Simulation summary

At the optPBE-vdW level, Co2AlSi2 (P-3m1) (remark: without LO-TO splitting) shows a top zone-centre optical mode of 414 cm-1.

At the rigid-ion Morse (force field) level, Ba3GeO5 (P-43m) (remark: without LO-TO splitting) shows a top zone-centre optical mode of 878 cm-1.

According to r2SCAN+rVV10, Ba3ZrS5 (I4/mcm) (remark: has imaginary modes; without LO-TO splitting) has a top zone-centre optical mode of 417 cm-1.

At the DFT (PBEsol) level, ZnO (zinc monoxide) (F-43m) (remark: without LO-TO splitting) shows a top zone-centre optical mode of 385 cm-1. Experimentally, ZnO (P63mc) has a highest zone-centre phonon of 552 cm⁻¹ (the silent B1 mode, at 10 K, by inelastic neutron scattering, on a single crystal).